AlY₁₅Ge₁₆O₅₆ (space group Cm, no. 8) by DFT-r2SCAN → magnetization M 0.00 Bohr magnetons per atom
YbCsS₂ (space group R3̄m, no. 166) by r²SCAN+rVV10 → optical reflectivity R at 450 nm 19 %, optical reflectivity R at 550 nm 14 %, optical reflectivity R at 633 nm 13 %, optical reflectivity R at 650 nm 14 %
Au₃Pd₄Sc₂ (space group C2/m, no. 12) by DFT-r2SCAN → average Bader volume of Sc 10.0 Å3, average Bader volume of Pd 17.6 Å3, average Bader volume of Au 19.7 Å3
ScY₃O₆ (space group R3̄, no. 148), neutral O-site vacancy, oxygen chemical potential at its upper limit by DFT-r2SCAN → formation energy 6.99 eV
A15 Mo3Si (space group Pm-3n), at 300 K by DFT-r2SCAN → cubic anharmonicity of the forces at classical thermal amplitudes as a percentage of the harmonic term 9, percent of heat-carrying phonon scattering due to four-phonon processes 2, coherence contribution to lattice thermal conductivity in percent 1
AlPd₂Ca (space group P6₃/mmc, no. 194) by DFT-r2SCAN → optical reflectivity R at 450 nm 43 %, optical reflectivity R at 550 nm 53 %, optical reflectivity R at 633 nm 66 %, optical reflectivity R at 650 nm 67 %
fluorite-type BaF₂ by DFT-HSE06 → calculated E_g (direct) 8.87 eV, bandgap calculated with spin–orbit coupling (SOC) 8.74 eV; vs experiment: smallest direct gap = 11.0 eV (far-UV reflectance), band gap = 10.6 eV
La₃ONTe₂ (space group Pnma, no. 62) by r²SCAN+rVV10 → V_zz at the O nucleus -0.62 ×10²¹ V/m², quadrupole asymmetry parameter for oxygen 0.60, magnitude of C_Q(O) 0.381 MHz, highest NQR transition frequency for O 0.108 MHz, V_zz at the N nucleus -1.48 ×10²¹ V/m², quadrupole asymmetry parameter for nitrogen 0.32